Calculated properties

Compound  Symmetry  System  Method  Remark  Result  experiment
Nb<sub>6</sub>AlTe  Pm-3  -  r2SCAN meta-GGA  -  calculated band gap 0.00 eV  -
10 µm, 5×10¹⁵ cm⁻³ doped 3C-SiC drift region  -  -  VASP (mBJ)  an upper limit  log10 of the tunnelling current at breakdown -20 A/cm²  -
rock-salt RbH  -  -  HSE06 hybrid DFT  -  calculated smallest direct gap 3.919 eV  optical gap 4.91 eV (at an unstated temperature, by optical transmission)
Mg<sub>3</sub>Ti<sub>4</sub>Nb<sub>2</sub>N<sub>9</sub>  I4<sub>1</sub>/a  -  r2SCAN meta-GGA  -  bulk modulus 254 GPa  -
MnBO3  R-3  -  r2SCAN+rVV10  -  calculated band gap 0.88 eV  -
ThIr5  P6/mmm  -  r2SCAN+rVV10  -  net magnetic moment 0.00 μB/atom  -
Li<sub>2</sub>Mn<sub>2</sub>OSe<sub>2</sub>  I4/mmm  -  r2SCAN meta-GGA  -  largest altermagnetic splitting 1.34 eV; mean altermagnetic splitting 0.535 eV; lead of the best altermagnetic order over the best other 0.2 meV per magnetic atom  -
Li5Ir2  P4/mbm  -  r2SCAN+rVV10  -  net magnetic moment 0.00 μB/atom  -
LaZn  Pm-3m  on the lattice of LaCd  WC  -  density of states within about 0.2 eV of the Fermi level 1.176 states/eV per atom; mean Fermi velocity 3.554 10⁵ m/s  -
HfZrSi<sub>2</sub>O<sub>8</sub>  I-4m2  -1% biaxial strain in the (110) plane  DFT (PBEsol)  -  energy relative to the unstrained cell 2.407 meV/atom; mean in-plane stress, positive in tension -3.370 GPa  -
La<sub>2</sub>CuO<sub>4</sub>  P4/nmm  -  r2SCAN meta-GGA  -  volume 14.0 Å³/atom  La2CuO4 (Cmce): volume 13.63 Å³/atom (diffraction)
ordered RbI<sub>0.25</sub>Cl<sub>0.75</sub>  Pm-3m  -  PET-OMAD-S (machine-learned potential)  -  bulk modulus 14 GPa  -
TaTiMoP<sub>3</sub>  P3m1  -  PET-OMat-S (machine-learned potential)  without LO-TO splitting  highest zone-center phonon frequency 413 cm-1  -
ordered WS<sub>1.5</sub>Te<sub>0.5</sub>  P3m1  neutral S<sub>W</sub> center (next to 3 S and 3 Te), 24-atom cell  DFT-LDA  -  calculated gap between filled and empty levels 0.000 eV  -
DyTl<sub>3</sub>  P4/mmm  -  r2SCAN meta-GGA  -  volume 27.8 Å³/atom  -
RbInBr<sub>2</sub>  P4/nmm  -  r2SCAN+rVV10  -  volume 36.7 Å³/atom  -
RuIrCuPt  P4mm  -  r2SCAN meta-GGA  -  resistivity times mean free path, ρλ (in the basal plane) 6.859 10⁻¹⁶ Ω m²; resistivity times mean free path, ρλ (along c) 12.09 10⁻¹⁶ Ω m²; Poisson's ratio (Hill average) 0.276; longitudinal speed of sound in a polycrystal 5.223 km/s; transverse speed of sound in a polycrystal 2.904 km/s; elastic Debye temperature 402.6 K  -
ordered ZnS<sub>0.5</sub>Te<sub>0.5</sub>  P3m1  -  r2SCAN meta-GGA  -  calculated band gap 0.77 eV  ZnS0.5Te0.5 (alloy): band gap 2.36 eV
c-BP  -  -  revPBE  -  mean electron effective mass 0.31 m_e  electron mass 0.67 m_e (zincblende, 300 K)
BaCu4Ge4  I4/m  no spin  r2SCAN meta-GGA  -  volume 18.1 Å³/atom  -
rhombohedral NaN<sub>3</sub>  -  -  DFT-LDA  doubtful: it includes the strain energy of another functional's geometry  formation energy -0.32 eV/atom  formation enthalpy 21.3 kJ/mol (298 K)
BeCo(SeO3)2  P21  -  r2SCAN+U  -  largest atomic moment 2.56 μB; magnetisation 0.00 T; lead of parallel spins over the best other order -10 meV per magnetic atom  -
ZrSiO<sub>4</sub>  Cmmm  -  SevenNet-l3i5 (machine-learned potential)  -  volume 10.7 Å³/atom  ZrSiO4 (I41/amd): volume 10.93 Å³/atom (diffraction)
K2CuVSe4  Fddd  -  r2SCAN meta-GGA  -  formation energy -1.05 eV/atom  -